Computed values

crystal, space group, case, expt., functional, remark, formation energy [eV per atom]
BiPt6Sc12, "Im-3, cubic", -, -, DFT (r2SCAN), -, -0.91
SnNa2Br6, "P-31m, trigonal", -, -, r²SCAN+rVV10, -, -1.22
AcAu2Cd4, I4/mmm, -, -, DFT (r2SCAN), -, -0.28
(Ta0.75Cr0.25)2AlC, "P63/mmc, hexagonal", random solid solution, -, DFT (r2SCAN), -, -0.44
AlCr2C MAX phase, -, -, -, optB86b-vdW, doubtful: it includes the strain energy of another functional's geometry, -0.22
Zn16Cu7Hf6, "Fm-3m, cubic", -, -, DFT (r2SCAN), -, -0.24
KHg2RhCl8, P-1, -, -, r²SCAN+rVV10, -, -1.10
AlNa3P2, "Ibam, orthorhombic", -, -, DFT (PBEsol), -, -0.51
In4Ca9N, "I4/m, tetragonal", -, -, DFT (r2SCAN), -, -0.57
C7H5N3O, P21/c, -, -, r²SCAN+rVV10, -, 0.06
BaGeSi, "P213, cubic", -, -, SevenNet-0 (machine-learned potential), -, -0.45
Sn7Gd3, "Cmmm, orthorhombic", -, -, MACE-MPA-0 (machine-learned potential), -, -0.56
GaCuCa2, "P21/m, monoclinic", -, -, DFT (r2SCAN), -, -0.31
Ga2CuTe4, "I-42m, tetragonal", -, -, r²SCAN+rVV10, -, -0.28
ordered Al0.5Ga0.5Pd, "Cmcm, orthorhombic", -, -, DFT (PBEsol), -, -0.74
Al2PdIr2CoTi2, "P-4m2, tetragonal", -, -, DFT (r2SCAN), -, -0.91
PdCo2, "P-3m1, trigonal", -, -, DFT (r2SCAN), -, 0.10
BaZn2As2O8, "P21/c, monoclinic", -, -, DFT (r2SCAN), -, -1.89
Al4AgPt3Y2, "P-4m2, tetragonal", -, -, DFT (r2SCAN), -, -1.01
TiHgCu2Te4, "I-42m, tetragonal", -, -, DFT (PBEsol), -, -0.19
NbI5, "P-1, triclinic", -, NbI5 (phase not stated): formation enthalpy -270.3 kJ/mol (298 K), revPBE, it relaxed far from the starting structure, -0.47
CH5N7O3, "C2/c, monoclinic", -, -, r²SCAN+rVV10, -, -0.14
ordered Ta0.5Nb0.5As, "Imm2, orthorhombic", -, -, DFT (r2SCAN), -, -0.72
Ga2PtBa8, "C2/m, monoclinic", -, -, DFT (r2SCAN), -, -0.33
WC-type TaC, -, -, TaC (Fm-3m): formation enthalpy -144.1 kJ/mol (compiled thermochemical value), MS-PBEl, doubtful: it includes the strain energy of another functional's geometry, -0.15
B2F4, "P21/c, monoclinic", -, -, rev-vdW-DF2, -, -2.42
NiFeSi2, "P4/mmm, tetragonal", -, -, RPA@PBEsol, doubtful: it includes the strain energy of another functional's geometry, -0.20
UAsSe, "P4/nmm, tetragonal", -, -, DFT (r2SCAN), -, -1.34
SnAg3F7, "R3m, rhombohedral", -, -, BEEF-vdW, doubtful: it includes the strain energy of another functional's geometry, -1.75
In3Ru, "P42/mnm, tetragonal", -, -, DFT (r2SCAN), -, -0.24
kesterite ZnAg2SiSe4, -, -, -, hybrid DFT (HSE06), -, -0.51
Mg2AgInSe4, Cm, -, -, hybrid DFT (HSE06), -, -0.96